Computed values

Y2Al2Ge in Cmcm; r2SCAN meta-GGA; volume: 22.4 Å³/atom
RbIn$_{2}$PuBr$_{6}$ in P1; r2SCAN+rVV10; formation energy: -1.43 eV/atom
NaLiMgSe$_{2}$ in I$\bar{4}$m2; GGA-PBEsol (remark: doubtful: two programs disagree under PBEsol); lowest optical phonon at the zone centre (negative if imaginary): 65.10 cm⁻¹
Cd4Co in I4/m, +2.25% biaxial strain in the (001) plane; GGA-PBEsol; lattice constant a: 7.922 Å; lattice constant c: 2.953 Å; density: 9.114 g/cm³; mean distance to the nearest neighbour: 2.647 Å; shortest distance from Cd to its first shell of neighbours: 2.647 Å; longest distance from Cd to its first shell of neighbours: 2.647 Å
SrP$_{2}$O$_{6}$ in P2$_{1}$/c, T/K = 300; r2SCAN meta-GGA; frequency below which heat is carried (50%): 60 cm-1; frequency below which heat is carried (90%): 521 cm-1
Ca$_{2}$ZrPt$_{3}$Ge$_{4}$ in P$\bar{4}$m2; MACE-MPA-0 (machine-learned potential); elastic constant C44: 30.95 GPa; Poisson's ratio (Hill average): 0.375
Cr$_{3}$CoAs$_{4}$ in P2/m; r2SCAN + SOC; spin magnetisation: 0.34 T
SrZnGe$_{2}$O$_{6}$ in R$\bar{3}$; r2SCAN meta-GGA; elastic Debye temperature: 471.5 K
PdHgIn$_{4}$ in Imma; BEEF-vdW (remark: doubtful: it includes the strain energy of another functional's geometry); formation energy: -0.08 eV/atom
Sr2RuGa in R3m, +1.5% biaxial strain in the (0001) plane, other dimensions held; GGA-PBEsol; lowest optical phonon at the zone centre (negative if imaginary): 73.40 cm⁻¹
Cd6SeTe5 in R3; r2SCAN meta-GGA; formation energy: -0.59 eV/atom
layered perovskite Sr$_{2}$RuO$_{4}$; r2SCAN meta-GGA; mean Bader charge (Sr): 1.60 e; mean Bader charge (Ru): 1.82 e; mean Bader charge (O): -1.25 e
Ba2Mn2OSe2F2 in I4/mmm; r2SCAN meta-GGA; hole mass (in the ab plane): 1.7 m_e
CdSbBr in P2$_{1}$/m; rVV10; lowest optical phonon at the zone centre (negative if imaginary): 19.31 cm⁻¹
Ru$_{2}$TaIn in P4/mmm; r2SCAN meta-GGA; bulk modulus: 222 GPa
amorphous Si93Mg7 oxynitride with 82% N; r2SCAN+rVV10 (remark: a learned potential made the glass); density: 2.932 g/cm³; Young's modulus: 217.069 GPa; mean coordination of the cations: 4.040; mean bond length: 1.760 Å; formation energy: -1.369 eV/atom
Sr2PdF6 in Cmce; r2SCAN meta-GGA; strongest infrared line: 299 cm-1; strongest infrared line's intensity: 375 km/mol; total infrared intensity: 1856 km/mol; highest polar longitudinal frequency: 568 cm-1
CaZn$_{2}$O$_{3}$ in Immm, at 20 GPa; HSE06 hybrid DFT; computed band gap: 3.29 eV
Li$_{3}$Cr$_{2}$ZrS$_{6}$ in C2/m; r2SCAN meta-GGA; field gradient Vzz (Cr): 2.88 ×10²¹ V/m²; field gradient's asymmetry (Cr): 0.11; quadrupole coupling size (Cr): 10.5 MHz; highest NQR line (Cr): 5.24 MHz; field gradient Vzz (Zr): -2.93 ×10²¹ V/m²; field gradient's asymmetry (Zr): 0.06
tetragonal PbTiO3 in P4mm, +3% biaxial strain in the (110) plane; r2SCANh; volume: 13.6 Å³/atom [lab value: unstrained PbTiO3 (P4mm): volume = 12.62 Å³/atom (298 K, diffraction)]
Ba2MgZn3Ga4 in P-4m2, neutral Ga vacancy (site 1 of 3), 30-atom cell; r2SCAN+SOC; density of states within about 0.4 eV of the Fermi level: 0.483 states/eV per atom
CuO2F6 in P-1, at 1 GPa; HSE06+D3(BJ); lowest optical phonon at the zone centre (negative if imaginary): 50.06 cm⁻¹
Al$_{3}$PSb$_{2}$ in P3m1; SevenNet-l3i5 (machine-learned potential) (remark: without LO-TO splitting); highest zone-center phonon: 394 cm-1
AgNb$_{3}$S$_{6}$ in P6$_{3}$/mcm; r2SCAN meta-GGA; computed band gap: 0.00 eV